Tm<sub>2</sub>Ba<sub>3</sub>O<sub>5</sub>Cl<sub>2</sub> in I4/mmm, no. 139 by r²SCAN → K/μ 1.94, longitudinal acoustic velocity 4.44 km/s, transverse speed of sound 2.45 km/s, Debye sound velocity v<sub>D</sub> 2.73 km/s, T<sub>D</sub> 301 K, minimum lattice thermal conductivity 0.71 W/m-K
HfS<sub>2</sub> (hafnium disulfide) in P6<sub>3</sub>/mmc, no. 194, (0001) facet, outermost layer S, subsurface Hf by r2SCAN+rVV10 → outward relaxation of surface S atoms relative to the slab center 0.00 Å
Sn<sub>2</sub>AgTe<sub>3</sub> in P4/mmm, no. 123, (111) facet by r²SCAN → work function Φ 4.6 eV
Cd3Sn2Se2Te3 in C2/m, +1.5% biaxial strain in the (001) plane by HSE → density of electronic states g(E) within roughly 0.2 eV on either side of the Fermi level 0.032 states/eV per atom, energy relative to the unstrained structure 2.735 meV atom⁻¹, average in-plane normal stress (+ tensile, − compressive) 1.008 GPa
C<sub>12</sub>H<sub>12</sub>N<sub>6</sub>O<sub>8</sub> in P2<sub>1</sub>/c, no. 14 by r2SCAN+rVV10 → mean C Bader volume 7.1 Å3, mean H Bader volume 4.4 Å3, mean O Bader volume 17.1 Å3, mean N Bader volume 12.2 Å3
Ir<sub>6</sub>RhMn in P4/mmm, no. 123 by r²SCAN → average volume per atom 14 Å3/atom
TiScSr<sub>2</sub>O<sub>6</sub> in C2/m, no. 12 by r²SCAN → Curie temperature (Tc) 137 K, molecular-field ordering temperature 188 K, Curie–Weiss temperature 187 K, magnon bandwidth 928 meV
Ni<sub>2</sub>In<sub>3</sub> on H-terminated diamond(110) by r²SCAN → specific interfacial energy 0.18 J m-2
Al<sub>2</sub>SrTe<sub>4</sub> in I422, no. 97 by r2SCAN+rVV10 → electron band mass 0.31 m_e
InCd<sub>3</sub>Au<sub>2</sub> in P3m1, no. 156, (01-12) facet by r²SCAN (remark: perhaps lowered by a distortion) → surface formation energy 0.5 J m-2
L21 AlCo<sub>2</sub>Ta, under biaxial strain of +1% in the (001) plane, other dimensions fixed by MVS → density of electronic states g(E) within roughly 0.2 eV on either side of the Fermi level 0.211 states/eV per atom, average v<sub>F</sub> 4.454 10⁵ m/s, spin polarization around the Fermi energy 97.68 %, largest single-site spin moment (m<sub>max</sub>) 1.196 μB; vs experiment: unstrained AlCo2Ta (Fm-3m): ordered moment 0.75 μB (for Co)
BaS<sub>6</sub> in Pbca, no. 61 by r2SCAN+rVV10 → conduction-band effective mass along b 0.75 m_e, effective mass of electrons along the crystallographic a axis 1.3 m_e, effective electron mass in the c direction 1.9 m_e